DFT results

Formula & Space group & System & Functional & Remark & Result & experimental value \\
\hline
YCu3Pd4O12 & Im-3 & - & r²SCAN+U & - & electrons per atom (filled shells, Y 4d) 1.1; band centre from the Fermi level (filled shells, Y 4d) -4.21 eV; electrons per atom (filled shells, Cu 3d) 9.2; band centre from the Fermi level (filled shells, Cu 3d) -4.34 eV; electrons per atom (filled shells, Pd 4d) 7.9; band centre from the Fermi level (filled shells, Pd 4d) -4.49 eV & - \\
Hf4Se5S3 & Pm & Pm order with 54% unlike pairs & RS-DDH & - & theoretical smallest direct gap 1.202 eV & - \\
Rb2ZnGeSe4 & I-42m & - & DFT (PBEsol) & - & lowest optical phonon at the zone centre (negative if imaginary) 53.17 cm⁻¹ & - \\
wurtzite-stannite Cu2ZnSnS4 & - & - & LAK & doubtful: it includes the strain energy of another functional's geometry & formation energy -0.66 eV per atom & Cu2ZnSnS4 (I-4): formation enthalpy = -467.6 kJ/mol \\
In2Ga2As3Sb & P3m1 & ε_biax = -0.5% in the (0001) plane & DFT (r2SCAN) & - & lowest optical phonon at the zone centre (negative if imaginary) 30.39 cm⁻¹ & - \\
Hf4ZnGa3 & Pmm2 & - & DFT (r2SCAN) & - & wavelength (dip in reflectance) 460 nm; reflectance (dip in reflectance) 32 % & - \\
LaMg2TaN4 & Pmn21 & electrons as charge carriers & HSE06+SOC & - & Seebeck coefficient at 900 K (doping 1e+18 per cm³) -554 μV/K; Seebeck coefficient at 900 K (doping 1e+19 per cm³) -357 μV/K; Seebeck coefficient at 900 K (doping 1e+20 per cm³) -173 μV/K; Seebeck coefficient at 900 K (doping 1e+21 per cm³) -76 μV/K & - \\
ThOSe & P4/nmm & Se_i & DD-RSH-CAM & further charges may be stable & transition level above valence band (+2/0) 0.44 eV; transition level below conduction band (+2/0) 1.33 eV & - \\
CaF2 & Pnma & Cl_F, 4c position, (x, y, z) = (0.48, 0.25, 0.84), growth chemical potentials minimizing the defect's E_form & r²SCAN with HSE06 band edges & further charges may be stable & formation energy with Fermi level at valence band top (charge +3) -2.13 eV; formation energy with Fermi level at valence band top (charge +2) -1.95 eV; formation energy with Fermi level at valence band top (charge 0) 1.14 eV; formation energy with Fermi level at valence band top (charge -1) 11.50 eV & - \\
Pd5Sb2Te2 & C2/m & - & DFT (r2SCAN) & - & interband ε2 (3 eV) 7.8; interband ε2 (5 eV) 5.4 & - \\
alpha-Zn2V2O7 & - & - & DFT (r2SCAN) & - & formation energy -2.25 eV per atom & - \\
KVN2 & Cmce & - & r²SCAN+rVV10 & - & magnetic moment 0.00 μB per atom & - \\